When TlPbI₃ (Cmcm) (using the r2SCAN-rVV10 relaxed structure) is calculated with HISS, the computed band gap is 2.95 eV. In the lab, it shows a band gap of 2.25 eV (single crystal). When the (N_{O}–Zn_{Ga}) defect complex in InGaZnO₄ (P2/m) (long-range-ordered alloy) is calculated with HSE (remark: the host may rearrange around N_O–Zn_Ga(+4); N_O–Zn_Ga(+4) may not be converged; shallow levels aren't counted), the highest stable charge is 4 e.